Calculations on tetragonal V$_2$Se (P4/nmm) (on the lattice of V2Te) with HSE06+D3(BJ) yield a lowest optical phonon at the zone centre (negative if imaginary) of -152.7 cm⁻¹.
With DFT (PBEsol), we obtain for Ag2ScF5 (Immm) (at 3 GPa) a lowest optical phonon at the zone centre (negative if imaginary) of 66.94 cm⁻¹, a mean electronic relative permittivity of 3.245 and a long-wavelength refractive index (mean over directions) of 1.801.
With r2SCAN meta-GGA, we obtain for cubic Be$_3$PbS$_4$ (P$\bar{4}$3m) a lowest optical phonon at the zone centre (negative if imaginary) of 95.21 cm⁻¹.
With HSE06 hybrid DFT, we obtain for monoclinic MgAuF$_4$ (P2$_1$/c) a lowest optical phonon at the zone centre (negative if imaginary) of -455.2 cm⁻¹.
With r2SCAN meta-GGA, we obtain for tetragonal MgAlGaSnAs$_4$ (I$\bar{4}$) (at 1 GPa) a lowest optical phonon at the zone centre (negative if imaginary) of 74.96 cm⁻¹.
Calculations on tetragonal ordered Ga$_{0.4}$Al$_{0.6}$N (I4/mmm) (at 2 GPa) with DFT (PBEsol) yield a lowest optical phonon at the zone centre (negative if imaginary) of 145.6 cm⁻¹, a mean lattice thermal conductivity at 300 K of 25.29 W/(m K), a lattice thermal conductivity across the c axis at 300 K of 27.74 W/(m K) and a mean lattice thermal conductivity at 300 K with a single isotope of each element of 25.44 W/(m K).
With DFT (PBEsol), we obtain for trigonal YAgSeS (P3m1) (-0.5% biaxial strain in the (0001) plane) a lowest optical phonon at the zone centre (negative if imaginary) of 15.53 cm⁻¹, a mean electronic relative permittivity of 8.118, a long-wavelength refractive index (mean over directions) of 2.849 and a birefringence (extraordinary less ordinary index) of -0.035.
Calculations on scheelite-type BaWO4 (I41/a) with DFT (PBEsol) yield a lowest optical phonon at the zone centre (negative if imaginary) of 58.70 cm⁻¹, a mean electronic relative permittivity of 3.548, a long-wavelength refractive index (mean over directions) of 1.884 and a birefringence (extraordinary less ordinary index) of 0.003. In the lab, it shows a refractive index of 1.84.
With DFT (PBEsol), we obtain for orthorhombic K$_2$TlCl$_3$ (Immm) a lowest optical phonon at the zone centre (negative if imaginary) of 46.40 cm⁻¹, a mean electronic relative permittivity of 3.047 and a long-wavelength refractive index (mean over directions) of 1.746.
Calculations on tetragonal MnPt$_8$ (I4/mmm) with DFT (PBEsol) yield a lowest optical phonon at the zone centre (negative if imaginary) of 98.55 cm⁻¹.
Calculations on Au2HPS4 (P1) with PET-MAD-S 1.6 (machine-learned potential) yield a lowest optical phonon at the zone centre (negative if imaginary) of 42.88 cm⁻¹.
With r2SCAN meta-GGA, we obtain for monoclinic ordered Ga$_{0.4}$Al$_{0.6}$As (Cm) (at 4 GPa) a lowest optical phonon at the zone centre (negative if imaginary) of 73.61 cm⁻¹.